First-principles data

We ran PET-OMat-S (machine-learned potential) on Zr2Ir2Al3Ga (#8) (+3% biaxial strain in the (010) plane) and found that its mean atomic volume is 18 A^3/atom.
When Th2Fe17 (#166) is calculated with r²SCAN, the mean atomic volume is 14 A^3/atom. In experiments on it, the volume is 13.95 Å³/atom (diffraction).
When RbTl2VI6 (#146) is calculated with r2SCAN+U+rVV10, the mean atomic volume is 43 A^3/atom.
We ran r²SCAN on KTlH2Cl4 (#97) and found that its mean atomic volume is 24 A^3/atom.
When C7H8N2O3S (P-1) is calculated with r2SCAN+rVV10, the mean atomic volume is 9 A^3/atom. Experimentally, it has a volume of 9.81 Å³/atom (110 K, diffraction).
When Ba6Sn2NBr (#148) is calculated with r²SCAN, the mean atomic volume is 39 A^3/atom.
We ran Tersoff (force field) on GeSi2 (#164) (-2.4% biaxial strain in the (0001) plane) and found that its mean atomic volume is 20 A^3/atom.
We ran r²SCAN on potassium lutetium sulfide (#166) and found that its mean atomic volume is 25 A^3/atom. As measured, KLuS2 (R-3m) has a volume of 24.61 Å³/atom (301 K, diffraction).
When CuAsO4 (#109) is calculated with r²SCAN, the mean atomic volume is 9 A^3/atom.
When InAl3BAs5 (#160) is calculated with r²SCAN, the mean atomic volume is 22 A^3/atom.
We ran r²SCAN on Cs3(TeO3)I (#143) and found that its mean atomic volume is 38 A^3/atom.
When tin dioxide (#9) is calculated with SCAN, the mean atomic volume is 22 A^3/atom. Measurements on SnO2 (P42/mnm) find a volume of 11.92 Å³/atom (diffraction).
When TmFe2Al (Pmma) is calculated with r²SCAN, the mean atomic volume is 17 A^3/atom.
When Li2MgIn (Fm-3m) is calculated with r²SCAN, the mean atomic volume is 19 A^3/atom.
When Ge2ZrTiO6 (Pm) is calculated with r²SCAN, the mean atomic volume is 13 A^3/atom.
We ran r2SCAN+rVV10 on Zr2NbSn2Se10 (P3m1) and found that its mean atomic volume is 25 A^3/atom.
We ran r2SCAN+U on ZnInMoF6 (#149) and found that its mean atomic volume is 17 A^3/atom.
When CsLiNpBr6 (#163) is calculated with r2SCAN+U, the mean atomic volume is 40 A^3/atom.
We ran r2SCAN+rVV10 on Cu2SnTe2 (C2/c) and found that its mean atomic volume is 26 A^3/atom.
We ran r2SCAN+rVV10 on KCu2InCl6 (#148) and found that its mean atomic volume is 26 A^3/atom.
When BaFeI4 (I4122) is calculated with r2SCAN+U+rVV10, the mean atomic volume is 46 A^3/atom.
We ran r²SCAN on CrCoNi14 (Amm2) and found that its mean atomic volume is 11 A^3/atom.
When zinc-blende GaN (F-43m) (-2.4% uniaxial strain along [110]) is calculated with PBEsol, the mean atomic volume is 11 A^3/atom. Experiment gives unstrained GaN (P63mc) a volume of 11.52 Å³/atom (diffraction).
When CaCo2O4 (#10) is calculated with r²SCAN, the mean atomic volume is 11 A^3/atom.
We ran r²SCAN on AgAs2 (#14) and found that its mean atomic volume is 23 A^3/atom.
When Pr2NBr2F (Ibam) is calculated with optB86b-vdW, the mean atomic volume is 21 A^3/atom.
We ran r²SCAN on Zn4In2O7 (#194) and found that its mean atomic volume is 13 A^3/atom.
When VCrW6 (#59) (2 + 2 superlattice) is calculated with PBEsol, the mean atomic volume is 15 A^3/atom.
When LiScS2 (#186) is calculated with r2SCAN+rVV10, the mean atomic volume is 19 A^3/atom.
We ran MS-B86bl on Zr4GeSi (I422) (-4.5% biaxial strain in the (100) plane) and found that its mean atomic volume is 18 A^3/atom.
We ran r²SCAN on Ca2MgTe3 (#71) and found that its mean atomic volume is 31 A^3/atom.
We ran PBEsol on LaAlIn2O6 (R-3) and found that its mean atomic volume is 14 A^3/atom.